CdSiGeO5 (space group C2/c) | PBEsol | volume: 10.6 Å³ per atom
Cs2Mn3S4 (space group Ibam, orthorhombic) | r2SCAN+rVV10 | volume: 25.8 Å³ per atom [lab value: volume = 26.86 Å³/atom (diffraction)]
Bi2O5Zr (space group Pnma, orthorhombic) | r2SCAN | volume: 13.4 Å³ per atom
AsB4Mo10P (space group I422, tetragonal), ε_[100] = +1%, uniaxial | HSE06 | volume: 12.4 Å³ per atom
EuGe2Ir2 (space group I4/mmm, tetragonal) | r2SCAN | volume: 18.3 Å³ per atom
Bi2Si3O9 (space group P63/m), +0.75% biaxial strain in the (10-10) plane | SevenNet-l3i5 (machine-learned potential) | volume: 14.6 Å³ per atom
hexagonal CrSi2 | rev-vdW-DF2 | volume: 11.8 Å³ per atom [lab value: volume = 12.02 Å³/atom (diffraction)]
β-BW (space group Cmcm, orthorhombic) | PET-MAD-S 1.6 (machine-learned potential) | volume: 10.3 Å³ per atom [lab value: BW (I41/amd): volume = 10.27 Å³/atom (diffraction)]
2H-WTe2 (space group P63/mmc) | rev-vdW-DF2 | volume: 25.7 Å³ per atom
CdCu2S8Sn3 (space group P4332, cubic) | r2SCAN+rVV10 | volume: 20.5 Å³ per atom
SZn (space group P63mc, hexagonal), ε_[1-100] = +1.5%, uniaxial | PET-MAD-S 1.6 (machine-learned potential) | volume: 19.7 Å³ per atom [lab value: unstrained SZn (16-layer polytype, P63mc): volume = 19.78 Å³/atom (diffraction)]
InAs (space group P-6m2) | HSE06 | volume: 22.2 Å³ per atom [lab value: InAs (F-43m): volume = 27.79 Å³/atom (diffraction)]